Calculated properties

* La12Ni6Zn (space group Im-3): PBEsol+DMFT at 600 K with a fixed double counting magnetic-ion contribution to the states at the poorer edge of the DMFT gap (0 if there is no gap or a wide band sets it) 0.00 %, electronic heat capacity coefficient by DMFT 48.4 mJ/(mol K²)
* AgMgSnSe4 (space group Imma, no. 74): r2SCAN+rVV10 E_hull 98 meV atom⁻¹, energy of cohesion 3.30 eV per atom, electronic density of states at the Fermi level N(EF) 0.35 per eV per atom, bare Sommerfeld coefficient 5.74 mJ/(mol K²), density 5.65 g cm⁻³, SOC-corrected formation energy -0.543 eV per atom
* Pd5Sn (space group R32): PBEsol+DMFT Sommerfeld constant 6.150 mJ/(mol K²)
* tetragonal Ta5Si3: DFT (r2SCAN) E_hull 0.0 meV atom⁻¹, energy of cohesion 7.39 eV per atom, electronic density of states at the Fermi level N(EF) 0.33 per eV per atom, bare Sommerfeld coefficient 6.24 mJ/(mol K²), density 13 g cm⁻³, SOC-corrected formation energy -0.678 eV per atom; vs experiment: density = 13.06 g/cm³ (given as specific gravity), formation enthalpy = -76 kcal/mol (298 K)
* ZnMn5S8 (space group F-43m, no. 216): DFT (r2SCAN) E_hull 34 meV atom⁻¹, energy of cohesion 3.87 eV per atom, electronic density of states at the Fermi level N(EF) 0.46 per eV per atom, bare Sommerfeld coefficient 15.1 mJ/(mol K²), density 3.81 g cm⁻³
* emplectite (BiCuS2): r2SCAN+rVV10 vib. entropy (50 K) 24.4 J/(mol K), vib. entropy (100 K) 58.4 J/(mol K), vib. entropy (200 K) 110.8 J/(mol K), vib. entropy (298 K) 146.8 J/(mol K), vib. entropy (600 K) 214.0 J/(mol K), vib. entropy (1000 K) 264.4 J/(mol K); vs experiment: standard entropy = 160 J/(mol K) (298 K, EMF with a Cu+ solid electrolyte)
* TaFe2Ru (space group P4mm, no. 99): DFT (r2SCAN) E_hull 52 meV atom⁻¹, energy of cohesion 6.06 eV per atom, electronic density of states at the Fermi level N(EF) 0.24 per eV per atom, bare Sommerfeld coefficient 2.28 mJ/(mol K²), density 11.83 g cm⁻³, SOC-corrected formation energy -0.168 eV per atom
* Ca2TiRh4As3 (space group P-4m2, no. 115): DFT (r2SCAN) E_hull 51 meV atom⁻¹, energy of cohesion 4.84 eV per atom, electronic density of states at the Fermi level N(EF) 0.48 per eV per atom, bare Sommerfeld coefficient 11.3 mJ/(mol K²), density 7.18 g cm⁻³
* K2SrZn3F12 (space group R-3m): DFT (r2SCAN) E_hull 35 meV atom⁻¹, energy of cohesion 3.72 eV per atom, electronic density of states at the Fermi level N(EF) 0.22 per eV per atom, bare Sommerfeld coefficient 9.2 mJ/(mol K²), density 3.76 g cm⁻³
* Li3MnV2S6 (space group C2/m): DFT (r2SCAN) E_hull 12 meV atom⁻¹, energy of cohesion 4.21 eV per atom, electronic density of states at the Fermi level N(EF) 0.14 per eV per atom, bare Sommerfeld coefficient 4.1 mJ/(mol K²), density 3.18 g cm⁻³
* B2AsSb (space group P-4m2): DFT (PBEsol) entropy at 298.15 K 74.24 J/(mol K)
* NdTm3S6 (space group P21/m, no. 11): DFT (r2SCAN) constant-volume heat capacity at 50 K 65 J/(mol K), constant-volume heat capacity at 100 K 143 J/(mol K), constant-volume heat capacity at 200 K 211 J/(mol K), constant-volume heat capacity at 298 K 231 J/(mol K), constant-volume heat capacity at 600 K 244 J/(mol K), constant-volume heat capacity at 1000 K 248 J/(mol K)
* Sr2Pd3GaGe4 (space group P-4m2, no. 115): DFT (r2SCAN) E_hull 32 meV atom⁻¹, energy of cohesion 4.07 eV per atom, electronic density of states at the Fermi level N(EF) 0.41 per eV per atom, bare Sommerfeld coefficient 9.7 mJ/(mol K²), density 7.11 g cm⁻³
* Y2C (space group Fd-3m, no. 227): DFT (r2SCAN) E_hull 17 meV atom⁻¹, energy of cohesion 5.69 eV per atom, electronic density of states at the Fermi level N(EF) 0.61 per eV per atom, bare Sommerfeld coefficient 4.32 mJ/(mol K²), density 4.56 g cm⁻³
* MgNbRhZn (space group F-43m, no. 216): DFT (r2SCAN) E_hull 87 meV atom⁻¹, energy of cohesion 4.09 eV per atom, electronic density of states at the Fermi level N(EF) 0.12 per eV per atom, bare Sommerfeld coefficient 1.08 mJ/(mol K²), density 7.60 g cm⁻³
* Tl6TeO12 (space group R-3, no. 148): DFT (r2SCAN) constant-volume heat capacity at 50 K 101 J/(mol K), constant-volume heat capacity at 100 K 198 J/(mol K), constant-volume heat capacity at 200 K 323 J/(mol K), constant-volume heat capacity at 298 K 388 J/(mol K), constant-volume heat capacity at 600 K 448 J/(mol K), constant-volume heat capacity at 1000 K 464 J/(mol K)
* Sc4PtAg2In (space group R-3m): DFT (r2SCAN) E_hull 8 meV atom⁻¹, energy of cohesion 4.38 eV per atom, electronic density of states at the Fermi level N(EF) 0.73 per eV per atom, bare Sommerfeld coefficient 13.76 mJ/(mol K²), density 7.36 g cm⁻³, SOC-corrected formation energy -0.637 eV per atom
* ScCo2BSi (space group I4mm): PBEsol+DMFT Sommerfeld constant 5.150 mJ/(mol K²)
* Ta5Fe (space group P4/mmm, no. 123): PBEsol+DMFT Sommerfeld constant 15.306 mJ/(mol K²)
* ScVP (space group P4/nmm): DFT (r2SCAN) E_hull 0.0 meV atom⁻¹, energy of cohesion 5.21 eV per atom, electronic density of states at the Fermi level N(EF) 0.50 per eV per atom, bare Sommerfeld coefficient 3.54 mJ/(mol K²), density 4.60 g cm⁻³
* Tb11Au4In9 (space group Cmmm, no. 65): ab initio molecular dynamics (r2SCAN, at a learned potential's melting point) latent heat of melting from ab initio MD 456 kJ/mol, relative volume change upon fusion 6.0 %, V_solid at the calculated melting point Tm (ab initio MD) 26.65 Å^3/atom, mass density of the liquid phase from first-principles molecular dynamics at the computed melting point 8.74 g cm⁻³, atom-averaged self-diffusivity of the melt at the predicted melting point from first-principles molecular dynamics 0.4 10⁻⁵ cm²/s, electronic density of states at the Fermi energy, N(EF), in the molten state at the predicted melting temperature (ab initio MD) 0.71 per eV and atom
* BaSb2B2O7 (space group R32): DFT (r2SCAN) vib. entropy (50 K) 29 J/(mol K), vib. entropy (100 K) 79 J/(mol K), vib. entropy (200 K) 166 J/(mol K), vib. entropy (298 K) 236 J/(mol K), vib. entropy (600 K) 401 J/(mol K), vib. entropy (1000 K) 541 J/(mol K)
* 4H-BaRhO3 (space group P63/mmc, no. 194): DFT (r2SCAN) E_hull 15 meV atom⁻¹, energy of cohesion 5.05 eV per atom, electronic density of states at the Fermi level N(EF) 0.49 per eV per atom, bare Sommerfeld coefficient 5.75 mJ/(mol K²), density 6.95 g cm⁻³
* V2Pt3Zn (space group P4/mmm, no. 123), uniaxial [001] strain of -0.75%: PBEsol+DMFT Sommerfeld constant 11.856 mJ/(mol K²)